KYbSi2O6 (No. 15) / the Hubbard-I limit (on PBEsol, with multiplets scaled to measurement) / valence of the lanthanide in the Hubbard-I limit: 3 / charge-transfer energy from the filled bands to the 4f shell: 4.3 eV